First-principles data

LDA gives fluorite calcium difluoride (-2% biaxial strain in the (001) plane) a calculated smallest direct gap of 7.356 eV. As measured, unstrained CaF2 (Fm-3m) has a smallest direct gap of 12.1 eV (far-UV reflectance).
LDA predicts that Be1 Se1 Te1 Zn1 [R3m, rhombohedral] (-3% biaxial strain in the (0001) plane) has a calculated smallest direct gap of 1.521 eV.